Calculated properties

## Pd3 Sn4 Sr2 (Fmmm)
r2SCAN meta-GGA results
ΔE$_f$: -0.61 eV per atom

## antifluorite Li2Te (Fm-3m), on the r2SCAN structure
RPA results
ΔE$_f$: -1.22 eV per atom
expt.: formation enthalpy = -355.64 kJ/mol (298.15 K)

## C2 Co2 Pr1 Th1 (P-4m2)
r2SCAN meta-GGA results
ΔE$_f$: -0.26 eV per atom

## Be2 S5 Sn1 Zn2 (Imm2)
DFT (PBEsol) results
ΔE$_f$: -0.75 eV per atom

## As2 Ca1 Mg2 (P-3m1)
DFT-LDA results
remark: doubtful: it includes the strain energy of another functional's geometry
ΔE$_f$: -0.97 eV per atom

## La1 O6 Rh1 W1 (P2$_1$/m), NSP calculation
r2SCAN meta-GGA results
ΔE$_f$: -2.38 eV per atom

## Nb4Ni3PtSi8 (I-42m)
PET-OMat-S (machine-learned potential) results
ΔE$_f$: -0.55 eV per atom

## La8 O21 Pd4 (P6$_3$cm)
r2SCAN meta-GGA results
ΔE$_f$: -2.47 eV per atom

## Cr3 O5 Rb1 (C2/m)
r2SCAN+U results
ΔE$_f$: -2.26 eV per atom

## Br1 Cs3 H2 (P-3m1)
r2SCAN+rVV10 results
ΔE$_f$: -0.85 eV per atom

## Ag2Cu2TiSe4 (I-42m)
WC results
remark: doubtful: it includes the strain energy of another functional's geometry
ΔE$_f$: -0.43 eV per atom

## Cs2W3O9(TeO3) (P63)
PBE+U results
ΔE$_f$: -2.15 eV per atom

## Cu7 Pt1 (Fm-3m)
r2SCAN meta-GGA results
ΔE$_f$: -0.09 eV per atom

## Ag1 Al1 Se2 (Pmn2$_1$)
HSE06 hybrid DFT results
remark: doubtful: it includes the strain energy of another functional's geometry
ΔE$_f$: -0.66 eV per atom

## Be4 Na1 O7 Sb1 (P6$_3$mc)
r2SCAN meta-GGA results
ΔE$_f$: -2.55 eV per atom

## Be1 Cd2 Hg1 S4 (I-42m)
r2SCAN meta-GGA results
ΔE$_f$: -0.73 eV per atom

## Al1 F7 Zr1 (C2/m), NSP calculation
r2SCAN+U+rVV10 results
ΔE$_f$: -3.95 eV per atom

## As2 La1 Pd7 (I4/mmm)
r2SCAN meta-GGA results
ΔE$_f$: -0.55 eV per atom

## Ba2 Co1 O6 Rh1 (I4/mmm)
r2SCAN+U results
ΔE$_f$: -1.93 eV per atom

## Ga1 Mg2 Zr1 (I4/mmm)
MS1 results
remark: doubtful: it includes the strain energy of another functional's geometry
ΔE$_f$: -0.13 eV per atom

## PtCuIn (P4/nmm)
r2SCAN meta-GGA results
ΔE$_f$: -0.33 eV per atom

## Cu2 Ga1 Pd8 (C2/m)
r2SCAN meta-GGA results
ΔE$_f$: -0.22 eV per atom

## CrTi3Te8 (R-3m)
r2SCAN+rVV10 results
ΔE$_f$: -0.70 eV per atom

## Ge1 S5 Se1 Sn2 (P3m1)
MACE-MPA-0+D3(BJ) (machine-learned potential) results
ΔE$_f$: -0.44 eV per atom

## Ge1 Pd1 Pt1 (I-4m2)
r2SCAN meta-GGA results
ΔE$_f$: -0.46 eV per atom

## Ba2 O6 Pa1 Zr1 (P4/mmm)
r2SCAN meta-GGA results
ΔE$_f$: -3.50 eV per atom

## Ge2 S4 Se1 Sn4 Te1 (Cm)
PET-MAD-S 1.6 (machine-learned potential) results
ΔE$_f$: -0.30 eV per atom

## Ag2O (Pnma)
MACE-MPA-0 (machine-learned potential) results
ΔE$_f$: -0.05 eV per atom
expt.: Ag2O (Pn-3m): formation enthalpy = -31 kJ/mol (298 K, Kubaschewski thermochemical tables)

## Ga5 In2 Sn2 (C2/m)
r2SCAN meta-GGA results
ΔE$_f$: 0.11 eV per atom

## CoNiAu2Sn8 (I4/mmm)
DFT (PBEsol) results
ΔE$_f$: -0.15 eV per atom

## Au1 Cs1 Te1 (Cmcm)
r2SCAN+rVV10 results
ΔE$_f$: -0.75 eV per atom

## Au2 Mg1 S4 Sn1 (P-4)
r2SCAN meta-GGA results
ΔE$_f$: -0.56 eV per atom